Crystal  Space group  Functional  Cell volume per atom [Å^3/atom]  measured
Ga4Sb2O9  Pbam  r²SCAN  12.8  -
intermetallic ZrPd6Pt5  Immm, no. 71  r²SCAN  15.4  -
intermetallic Ti5Al3  Cmmm, no. 65  PBEsol  16.0  -
Li2HgSnSe4  I-42m  r²SCAN+rVV10  25.7  -
intermetallic MoNi  P21/m, no. 11  r²SCAN  12.9  -
intermetallic La4AlSn8  Pmm2, no. 25  r²SCAN  29.0  -
gallium aluminum arsenide (Ga2AlAs3)  P3m1, no. 156  PET-OMat-S (machine-learned potential)  23.7  -
Y6PdAg5  Cmmm  r²SCAN  23.4  -
hcp gold  -  PBEsol  17.0  volume 17.77 Å³/atom (diffraction)
SrNiSn3  I4mm  r²SCAN  24.5  volume 24.44 Å³/atom (diffraction)
magnesium tin sulfide (MgSnS2)  R-3m, no. 166  r²SCAN+rVV10  21.1  -
Ca8AgGa2  C2/m  r²SCAN  31.2  -
neodymium nitride  P63/mmc, no. 194  r²SCAN  19.9  NdN (Fm-3m): volume 16.87 Å³/atom (diffraction)
In2B3N4As  Imm2, no. 44  r²SCAN+D3(BJ)  11.5  -
MnCs2I2Br4  I4/mmm, no. 139  r²SCAN+U+rVV10  35.3  -
CuAcOTe  P4/nmm, no. 129  SevenNet-0 (machine-learned potential)  21.8  -